C6H5O2N (P-1)
functional: HSE
calculated band gap Eg: 4.3 eV

fluorite CdF2 (Fm-3m)
functional: HSE
calculated band gap Eg: 5.2 eV
expt.: band gap 8.0 eV (approximate value)

Na2CuHgBr6 (P1)
functional: HSE
calculated band gap Eg: 2.0 eV

Y2TeO6 (P321)
functional: HSE
calculated band gap Eg: 5.2 eV

HgP2 (I4122)
functional: HSE
calculated band gap Eg: 0.0 eV

Eu3Ta2N6 (I4/mmm)
functional: HSE
calculated band gap Eg: 0.0 eV

NiAl4 (R-3m)
functional: PBEsol+DMFT
calculated band gap Eg: 0.0 eV

CaBe7Cd8Ge16P32 (I-4), nonmagnetic calculation
functional: r2SCANh
calculated band gap Eg: 1.8 eV

Ca2Ir3AlSi4 (P-4m2)
functional: HSE
calculated band gap Eg: 0.0 eV

BaVWO6 (C2)
functional: HSE
calculated band gap Eg: 2.9 eV

Mg4In3Ga (P4/mmm), (110) surface, 6.8 Å film
functional: HSE
calculated band gap Eg: 0.0 eV

Ba7BiS5 (Cmcm)
functional: HSE
calculated band gap Eg: 0.0 eV

RbScO2 (I-42d), at the lattice parameters of RbAlO2
functional: evGW0@PBEsol
calculated band gap Eg: 6.2 eV

RbSrCrF6 (Imma)
functional: r2SCAN+U
calculated band gap Eg: 3.1 eV

LuSbO4 (P2/c)
functional: DD-r2SCANH with spin-orbit coupling
calculated band gap Eg: 5.5 eV

CuMg2F6 (P42/mnm)
functional: HSE
calculated band gap Eg: 4.5 eV

NaBC (P63/mmc)
functional: GW (G0W0 from r2SCAN)
calculated band gap Eg: 1.7 eV

K2GeO3 (Cmc21)
functional: HSE
calculated band gap Eg: 4.9 eV

Y4PtAl3 (Pmm2), -4.5% equibiaxial strain in (010), other strain components zero
functional: GGA-PBEsol
calculated band gap Eg: 0.0 eV

Rb2HgAuI6 (C2/m)
functional: r2SCAN+rVV10
calculated band gap Eg: 0.2 eV

Th2Co2In (Immm)
functional: r²SCAN
calculated band gap Eg: 0.0 eV

Cu2HfSe3 (C2/m)
functional: r²SCAN
calculated band gap Eg: 0.7 eV

C12Cl8N4S2 (C2/m)
functional: r2SCANh
remark: doubtful
calculated band gap Eg: 0.8 eV

HfSn2S4Se2 (C2/m), two-dimensional (2D) nanosheet, 1-layer
functional: HSE12s
calculated band gap Eg: 1.3 eV

Dy4N2Te3 (P21/c)
functional: HSE
remark: 4f levels left out
calculated band gap Eg: 2.2 eV

Pt3CuZn6 (P21/m)
functional: r²SCAN
calculated band gap Eg: 0.0 eV

rock-salt LiBr, geometry: r2SCAN
functional: HSE06 with spin-orbit coupling
calculated band gap Eg: 6.0 eV
expt.: band gap 7.6 eV (rock salt, mostly low-temperature values)

gamma-Ge3N4 (Fd-3m), on the r2SCAN structure
functional: LC-ωPBE
calculated band gap Eg: 8.5 eV

monoclinic Ga2S3 (Cc)
functional: B3LYP
calculated band gap Eg: 3.0 eV
expt.: optical gap 3.44 eV (α, monoclinic)

Fe4RhPd5 (C2/m)
functional: r²SCAN
calculated band gap Eg: 0.0 eV

MgZn5S6 (C222), -2% uniaxial deformation along [001]
functional: evGW0@PBEsol
calculated band gap Eg: 3.7 eV

EuGa2Te4 (Cccm)
functional: HSE
calculated band gap Eg: 0.8 eV
expt.: EuGa2Te4 (Imma): band gap 1.1 eV (powder, 295 K, diffuse reflectance)